Computed values

According to r2SCAN+rVV10, LaRh₂(100) on a ZnO(112̄0) substrate (remark: this method failed a lab check: work of separation) has a work of separation (WoS) of 2.08 J/m^2. At the r2SCAN+U level, Cr2Ti7O17 (P-1) shows a C11 of 327 GPa, a C12 of 141 GPa, a C13 of 148 GPa, a C22 of 397 GPa, a C23 of 126 GPa and a C33 of 398 GPa. According to r2SCAN+D3(BJ), a nanosheet of Hf₃S₄Se₂ (P31m, No. 157) (3 layers) has a cleavage energy of 0.3 J/m^2. According to r2SCAN+rVV10, amorphous As11Te50Se39 (remark: a learned potential made the glass; this method failed its lab check; its conductivities tend to be low) has an Allen-Feldman thermal conductivity at room temperature of 0.139 W/mK and a 300 K thermal diffusivity of 0.113 mm²/s. According to an independent-particle absorption spectrum (r2SCAN, shifted to HSE06's gap), CeSiO₄ (I4₁/amd, No. 141) (gap: HSE06, wavelength: 589, thickness: 500) has a calculated blueshift of the optical absorption onset from the electronic band gap of 0.06 eV, a n at 589 nm of 2.19 and a birefringence (λ = 589 nm) of 0.046. At the DFT-r2SCAN level, a film of YC₂ on AlGaN₂(0001̄) shows a specific interfacial energy of 1.15 J/m^2. At the DFT-HSE06 level, Ge₃SeTe₂ (P3m1, No. 156) shows a formation enthalpy of -0.1 eV atom⁻¹. According to DFT-r2SCAN, NaLiV₂S₄ (P3̄m1, No. 164) has a θ_D from the mean sound velocity of 544.6 K. At the r2SCAN+U level, Fe₂ScSnO₆ (P1, No. 1) shows a Sn 5p orbital occupancy per atom of 0.9, a Sn 5p-band center vs. VBM (occupied states) of -5.54 eV, an O 2p orbital occupancy per atom of 5.1 and an O 2p-band center vs. VBM (occupied states) of -4.03 eV. According to DFT-HSE06, LiCuGa₂Te₄ (I4̄, No. 82) has a formation enthalpy of -0.6 eV atom⁻¹. At the DFT-r2SCAN level, Y₂O₂Se (P3̄m1, No. 164) shows a calculated density of 5.54 g cm⁻³, a formation energy with respect to competing phases of -87 meV atom⁻¹ and a cohesion energy of 6.71 eV atom⁻¹. According to DFT-PBEsol, the (010) face of LiCNS (Pnma, No. 62) (5.4 Å film) has a surface energy σ of 0.2 J/m^2. At the r2SCAN+U level, La2CoRuO6 (P21/c) shows a hole effective mass along the b axis of 2.1 m_e and a hole mass along the a-axis of 4.9 m_e. According to r2SCAN+U, a random alloy of Ni0.375Mg0.625WO4 (P2/c) has a formation enthalpy of -2.4 eV atom⁻¹. At the r2SCAN+D4 level, C2H5F6N2As (P21/c) shows an atomic volume of 10 A^3/atom. According to DFT (LDA), cubic KTaO₃ has a calculated E_g^dir of 2.72 eV. In the lab, KTaO3 (Pm-3m) shows a smallest direct gap of 4.35 eV (single crystal, spectroscopic ellipsometry). According to DFT-r2SCAN, Zr₃Mn (Immm, No. 71) has a total magnetic moment per atom of 0.0 μB/atom. At the DFT-r2SCAN level, Na₂SrV₄O₁₂ (P4/nbm, No. 125) (at 300 K) shows a phonon frequency below which 50% of the heat is carried for a grain size of 100 nm of 57 cm^-1. According to DFT-r2SCAN, Y8CP3S4 (R-3m) has an Y 4d orbital occupancy per atom of 2.0, a C 2p orbital occupancy per atom of 3.4, a C 2p-band center vs. E_F (occupied states) of -2.14 eV, a P 3p orbital occupancy per atom of 3.9, a P 3p-band center vs. E_F (occupied states) of -3.27 eV and a S 3p orbital occupancy per atom of 4.7. According to r2SCAN+rVV10, Pmc21 AlGaN2(010) [wurtzite (10-10)] on Pmc21 InGaN2(100) [wurtzite (11-20)], fit 2 has a work of separation (WoS) of 1.59 J/m^2, a d_min (film–substrate) of 1.96 angstrom and a dipole potential step across the interface of 0.566 eV. According to SevenNet-l3i5 (machine-learned potential), MnSi₂ (P4/mmm, No. 123) has a lowest optical phonon frequency at Γ (imaginary shown as negative) of 249.4 cm^-1. At the DFT-HSE06 level, the (100) face of MgNiO₃ (Pnma, No. 62) (5.1 Å film) (remark: doubtful: this k-mesh is coarse for a metal) shows an E_vac − E_VBM of 7.2 eV. At the DFT-r2SCAN level, amorphous W-Ir-Pt (40 at.% Ir and 5 at.% Pt, balance W) (remark: a learned potential made the glass) shows a mass density (ρ) of 19.81 g cm⁻³, an average coordination number of 12.0, an average distance between bonded atoms of 2.795 angstrom and a formation energy of 0.0761 eV atom⁻¹. At the r2SCAN+rVV10 level, TlPdInCl6 (P312) shows an effective mass of electrons in the (001) plane of 6.3 m_e and an effective electron mass in the c direction of 5.8 m_e. At the DFT-r2SCAN level, a neutral Sn vacancy in L12 Pt3Sn (Pm-3m) (Sn-rich) shows an E_form of 2.3 eV. At the G0W0 with the Bethe-Salpeter equation (from r2SCAN) level, RbSbB₂O₆ (Pmn2₁, No. 31) (remark: estimated for the indirect exciton, with the direct one at 5.80 eV) shows a calculated optical bandgap at the G0W0/BSE level of 5.33 eV. At the r2SCAN+rVV10 level, RbBaVSe₄ (P2₁/m, No. 11) shows a d_NN(V–Se) of 2.26 angstrom, a d_NN(Ba–Se) of 3.26 angstrom and a d_NN(Rb–Se) of 3.52 angstrom. At the r2SCAN+U level, LiFeF₆ (P4₂nm, No. 102) shows a hull distance of 9 meV atom⁻¹ and a calculated density of 3.20 g cm⁻³. At the DFT-PBEsol level, Ti₂CAs (P6₃/mmc, No. 194) shows a lowest optical phonon frequency at Γ (imaginary shown as negative) of 121.4 cm^-1, an ab-plane electron-phonon resistivity at room temperature of 34.22 μΩ-cm, a phonon-limited resistivity along the c axis at room temperature of 18.75 μΩ-cm, a total EPC strength λ of 0.503 and an electron MFP at room temperature of 4.673 nm. According to WC, NbMo₅W₂ (P4̄m2, No. 115) has a N(E) within ~0.4 eV of E_F of 0.675 states/eV per atom. At the r2SCAN+rVV10 level, Cs2CaCe2Se6 (C2/m) shows a bulk-to-shear modulus ratio of 1.94, a P-wave velocity V_P of 3.27 km/s, a v_t of 1.81 km/s, a mean sound velocity v_m of 2.01 km/s, a Debye temperature θ_D of 182 K and a κ_L,min of 0.35 W/mK. According to DFT-r2SCAN, Co2InGa (P4/mmm) has a maximum spin moment within an atomic sphere of 1.11 μ_B.